Computed values

With DFT-PBE, we obtain for U9Si2C8 (I4/mmm) a largest local moment of 1.67 μ_B, a magnetization of 0.06 T, a magnitude of the spin polarisation P at the Fermi energy of 24 % and a FM stabilisation energy against the most favourable competing order of -19 meV per magnetic atom.
Calculations on Ir3PtSi4 (iridium platinum silicide) (Pm, no. 6) with DFT (r2SCAN) yield a G of 103 GPa and a modulus of elasticity of 267 GPa.
Calculations on K2PdP2 (potassium palladium phosphide) (Cmcm, no. 63) with DFT (r2SCAN) yield an average volume per atom of 24.6 A^3/atom. Experimentally, it has a volume of 26.05 Å³/atom (diffraction).
With DFT (r2SCAN), we obtain for MnBe3 (P4/mmm) a ρ of 3.93 g cm⁻³, an energy above the convex hull of competing phases of 72 meV/atom, an E_coh of 3.77 eV per atom and a N(EF) of 0.32 per eV per atom.